Values from experiment

Researchers measured Sm2Te4O11 (C2/c, Z = 4, 298 K, diffraction) and found that its unit cell volume is 1014 Å³.